| formula | symmetry | method | calculated Eg [eV] | lab value |
|---|---|---|---|---|
| ordered Mg0.25Zn0.75O | Pmn2_1, #31 | HSE06 | 3.2 | Mg0.25Zn0.75O (alloy, wurtzite, P63mc): band gap 3.8 eV (film, 300 K, optical absorption) |